Calculated properties

Calculations on magnesium tin nitride (MgSnN2) (Pna21) with GW (G₀W₀@r2SCAN) yield a calculated bandgap energy of 2.55 eV. In experiments on MgSnN2 (alloy, Fm-3m), the band gap is 2.3 eV.
Calculations on Ag2 As1 In1 Te4 (I-4) with r2SCAN+rVV10 shifted to the HSE06 gap yield a n⊥c (λ = 589 nm) of 3.45 and a n (E ∥ c, λ = 589 nm) of 3.99.
Calculations on Ba2MgBiSb (Cmc21) with HSE06 + SOC yield an intrinsic S at T = 600 K (DOS scattering model) of -192 μV/K and an intrinsic S at T = 900 K (DOS scattering model) of -184 μV/K.
With r2SCAN+U, we obtain for Cl2 F1 K1 V1 (P4/mmm) a conduction-band effective mass of 1.60 mₑ.
Calculations on EuZnAsF (P4/nmm) (at 300 K) with DFT (r2SCAN) yield a wavenumber below which vibrational modes carry 50% of the heat current of 47 1/cm and a wavenumber below which vibrational modes carry 90% of the heat current of 124 1/cm.
Calculations on P2 Sc1 Ti1 (P4/mmm) with hybrid DFT (HSE06) yield a frequency of the lowest Γ-point optical mode (negative values denote imaginary frequencies) of 153.1 1/cm.
Calculations on Hf2Rh5AlB2 (P4/mbm) with DFT (r2SCAN) yield a 2p-projected electron count per B site in the occupied bands of 2.5 and a barycentre of the filled part of the B 2p band referenced to the Fermi energy of -5.02 eV.
Calculations on the (011) surface plane of BaNpO2(PO4)·H2O (P21/c) (top layer H (out of OH), then O (out of OH), NpO2 (out of NpO2H), O, H (out of NpO2H), H, H (out of OH), O (out of OH) and P, from the bulk band edges) with DFT (r2SCAN) yield a surface ionisation energy of 4.80 eV.
Calculations on Sn2 V1 (Fddd) with DFT (r2SCAN) yield a F_vib(50 K) of 25 meV/atom, a F_vib(100 K) of 20 meV/atom, a F_vib(200 K) of -3 meV/atom, a F_vib(298 K) of -38 meV/atom, a F_vib(600 K) of -188 meV/atom and a F_vib(1000 K) of -446 meV/atom.
With DFT (r2SCAN), we obtain for YCuOSe (P4/nmm) a shear modulus of elasticity of 39.3 GPa, a tensile modulus of 103 GPa, a Poisson ratio (ν) of 0.31, a theoretical density of 6.27 g/cm3, an inverse volume compressibility of 88.8 GPa and an elastic anisotropy (universal index) of 0.83.
Calculations on La2 Pt3 Si4 Sn1 (P-4m2) with DFT (r2SCAN) yield a volume-normalised absorption cross-section of a small spherical particle in water over 400–700 nm of 14 μm²/μm³ and a volume-normalised absorption cross-section of a small spherical particle in water over 700–1350 nm of 6.3 μm²/μm³.
With hybrid DFT (HSE06), we obtain for H6 K2 Mg1 Ru1 (P-3m1) a calculated bandgap energy of 3.58 eV.
Calculations on I3 La3 Sb1 (I4132) with r2SCAN+rVV10 (remark: metallic, and in good metals electrons carry most of the heat) yield a Pugh ratio (K/G) of 2.17, a longitudinal wave velocity of 3.01 km/s, a vt of 1.61 km/s, an average speed of sound of 1.80 km/s, a Debye temperature of 159 K and a minimum lattice thermal conductivity of 0.31 W/(m·K).
Calculations on F6 Sn1 Zr1 (R-3) with hybrid DFT (HSE06) yield a calculated direct gap Eg^dir of 5.62 eV and a calculated band gap with SOC of 5.54 eV.
Calculations on conduction electrons in Bi1 S3 Sb1 (Pnma) with r2SCAN + SOC (remark: The undoped crystal's own electrons and holes change the coefficient by 10 μV/K or more up to 10¹⁸ per cm³ at 900 K, and the second set's often at heavier doping and lower temperature too. Those values hang on the gap, and on giving electrons and holes the same relaxation time. r2SCAN usually makes a gap too narrow. HSE06 gives these bands a gap of 1.39 eV) yield a thermoelectric power (TEP) at 900 K with doping of 1e+18 per cubic centimetre of -552 μV/K, a thermoelectric power (TEP) at 900 K with doping of 1e+19 per cubic centimetre of -414 μV/K, a thermoelectric power (TEP) at 900 K with doping of 1e+20 per cubic centimetre of -221 μV/K and a thermoelectric power (TEP) at 900 K with doping of 1e+21 per cubic centimetre of -59 μV/K.
Calculations on S6 Tb3 Y1 (R-3) with r2SCAN+rVV10 yield an enthalpy of formation of -2.39 eV per atom.